Q: What does r2SCAN+U give for Magnéli phase Ti7O13?
A: The average on-site force constant of Ti is 301 N/m and the average on-site force constant of O is 202 N/m.

Q: What does r2SCAN give for AlGa2ZnCa (No. 119) (+1.5% biaxial strain in the (001) plane)?
A: The strain component in the direction normal to (001) is -0.634 %.

Q: What does PBEsol give for RbIO3 (No. 161) (remark: doubtful: it relaxed to a cell whose proportions differ from the given one's by over 8%)?
A: The V/N is 18.0 Å³ per atom.
When RbIO3 (Pm-3m) is measured, the volume is 18.47 Å³/atom (diffraction).

Q: What does r2SCAN give for Cu3PO4 (No. 164)?
A: The principal component of the electric field gradient at the copper site is 4.82 ×10²¹ V/m², the η of the EFG at Cu is 0.64, the Cu quadrupolar coupling magnitude is 25.6 MHz, the highest NQR transition frequency for Cu is 13.7 MHz, the principal component of the electric field gradient at the phosphorus site is -1.20 ×10²¹ V/m² and the η of the EFG at P is 0.00.

Q: What does r2SCAN give for β-Pt3Nb?
A: The C44 is 77.7 GPa, the C55 is 96.8 GPa, the C66 is 113 GPa, the C15 is 13.5 GPa, the C25 is -11.4 GPa and the C35 is -3.1 GPa.

Q: What does r2SCAN give for Bi2Cu2O2TeSe (P4mm)?
A: The C11 is 148 GPa, the C12 is 56.1 GPa, the C13 is 56.1 GPa, the C33 is 101 GPa, the C44 is 18.4 GPa and the C66 is 39.3 GPa.

Task: estimate the r2SCAN result for Cd4SSe2Te (No. 121) (on the lattice of Hg4SSe2Te).
Answer: mean nearest-neighbour distance 2.634 angstrom and ⟨d⟩ from the Cd site to its 4 NNs 2.694 angstrom

Task: estimate the HSE06 result for PuNaCO5 (No. 194).
Answer: largest atomic spin magnetic moment 2.429 μ_B

Q: What does r2SCAN give for the 119Sn Mössbauer spectrum of SnLi2Na4O5 (No. 107)?
A: The Sn Mössbauer isomer shift with respect to CaSnO3 or SnO2 is 0.48 mm/s, the Sn quadrupole splitting is -0.15 mm/s, the principal component of the electric field gradient at the tin site is 1.86 ×10²¹ V/m² and the η of the EFG at Sn is 0.00.

Q: What does r2SCAN give for AuBi3O6 (No. 36)?
A: The n-type DOS effective mass is 1.0 m₀, the CB effective density of states at 300 K is 2.6e+19 cm^-3, the energy separation between the two lowest conduction bands is 0.26 eV, the effective mass of a hole (m*h) is 3.6 m₀, the hole DOS effective mass is 3.4 m₀ and the valence band effective density of states Nv at 300 K is 1.6e+20 cm^-3.

Task: estimate the r2SCAN result for In3PdY2 (No. 25).
Answer: Y 4d orbital occupancy per atom 2.0, occupied Y 4d band centre relative to EF -2.15 eV, Pd 4d orbital occupancy per atom 9.3, occupied Pd 4d band centre relative to EF -3.04 eV, In 5s orbital occupancy per atom 1.1 and occupied In 5s band centre relative to EF -6.12 eV

Q: What does HSE06 give for N on O's site next to interstitial Cu in monoclinic HfO2 (P21/c) (remark: the host may rearrange around N_O–Cu_i(-2))?
A: The complex binding energy (energy released on pairing) for EF at the CBM is 0.11 eV.

Task: estimate the r2SCAN result for In2ScBiO6 (No. 146).
Answer: average QTAIM atomic volume of Bi 17.6 Å³, average QTAIM atomic volume of Sc 8.8 Å³, average QTAIM atomic volume of In 12.0 Å³ and average QTAIM atomic volume of O 13.8 Å³

Task: estimate the r2SCAN+rVV10 result for single-layer α-In2Se3 (octahedral In down) supported on Mo(100) (remark: the sheet didn't stay whole).
Answer: unrelaxed work of separation W_sep 4.93 J m⁻², out-of-plane spacing between the 2D layer and the electrode 1.75 angstrom, work function Φ of the contact 3.94 eV and change in E_vac after adding the 2D layer 0.947 eV

Q: What does HSE06 + SOC give for electrons in Ba3AlSb3 (Cmce)?
A: The maximum power factor divided by relaxation time at 300 K with a Seebeck coefficient magnitude of at least 100 μV/K is 2.9 ×10¹⁰ W/(m K² s).

Q: What does r2SCAN+rVV10 give for ordered Hg0.5Zn0.5S (No. 33)?
A: The heat of formation is -0.58 eV atom⁻¹.